pyrite-type germania
functional: LDA
volume: 8 Å³/atom
measured: GeO2 (P42/mnm): volume 9.23 Å³/atom (diffraction)

Cs3Cl2Br (P-3m1)
functional: HSE06
volume: 46 Å³/atom

Ca2PdAu (No. 225)
functional: OFR2
volume: 22 Å³/atom

Dy3Al2 (No. 136)
functional: r2SCAN
volume: 26 Å³/atom

Li4CaO (P4/nmm)
functional: r2SCAN
volume: 18 Å³/atom

Ge9Si2C (No. 156)
functional: GFN1-xTB (tight binding)
volume: 22 Å³/atom

RhNbO4 (No. 65)
functional: r2SCAN
volume: 11 Å³/atom

PbGeSi3 (No. 160)
functional: PET-OMat-S (machine-learned potential)
volume: 25 Å³/atom

RbHI (No. 12)
functional: r2SCAN+rVV10
volume: 38 Å³/atom

protactinium oxytribromide (No. 12)
functional: r2SCAN+rVV10
volume: 29 Å³/atom
measured: volume 27.98 Å³/atom (diffraction)

C6H4ClN3 (P-1), at 1 GPa
functional: r2SCAN+D3(BJ)
volume: 10 Å³/atom
measured: C6H4ClN3 (P-1) at ambient pressure: volume 10.63 Å³/atom (100 K, diffraction)

LaAuSn (No. 186), +1% biaxial strain parallel to (0001)
functional: PBEsol
volume: 25 Å³/atom

Ra2GdBiO6 (No. 148)
functional: r2SCAN
volume: 17 Å³/atom

BiMgInBr6 (P-31c)
functional: r2SCAN+rVV10
volume: 34 Å³/atom

Nb5CuSn3 (P63/mcm)
functional: r2SCAN
volume: 18 Å³/atom

Rb3Sc3NpS8 (No. 166)
functional: r2SCAN+rVV10
volume: 26 Å³/atom

PmPd2Tl (No. 225)
functional: r2SCAN
volume: 21 Å³/atom

In3Al3P5Sb (No. 156)
functional: r2SCAN
volume: 24 Å³/atom

Mn2Fe5Pd (No. 44)
functional: MACE-MPA-0 (machine-learned potential)
remark: not the ground state
volume: 12 Å³/atom

SrAgZn2Sn (Imm2)
functional: r2SCAN
volume: 23 Å³/atom

barium zincate (No. 152), uniaxially strained by -2% along [1-100]
functional: PET-MAD-S 1.6 (machine-learned potential)
volume: 17 Å³/atom
measured: unstrained BaZnO2 (P3121): volume 17.00 Å³/atom (diffraction)

Ag6GeSi2O9 (P212121)
functional: r2SCAN
volume: 14 Å³/atom

cubic aluminum antimonide, -2% biaxial strain parallel to (111)
functional: PET-OMat-S+D3(BJ) (machine-learned potential)
volume: 28 Å³/atom
measured: unstrained AlSb (F-43m): volume 28.86 Å³/atom (diffraction)

Y3Zr2N4 (No. 164), spin-restricted
functional: r2SCAN
volume: 15 Å³/atom

Ta3C (C2/m), no spin
functional: r2SCAN
volume: 15 Å³/atom

PdCuAl2 (No. 225)
functional: MACE-MPA-0 (machine-learned potential)
volume: 14 Å³/atom

lonsdaleite germanium
functional: PBEsol
volume: 23 Å³/atom
measured: Ge (Fd-3m): volume 22.63 Å³/atom (diffraction)

La3Bi2Te (Immm)
functional: PET-OMAD-S (machine-learned potential)
volume: 35 Å³/atom

PbVO3Cl (No. 62)
functional: HSE06+D3
volume: 16 Å³/atom

V3ZnC (No. 63)
functional: r2SCAN
volume: 12 Å³/atom

RbLi2SbCl6 (No. 148)
functional: SevenNet-l3i5 (machine-learned potential)
volume: 30 Å³/atom

Rb2WSb6O18(IO3)2 (No. 164)
functional: HSE06+D3
volume: 14 Å³/atom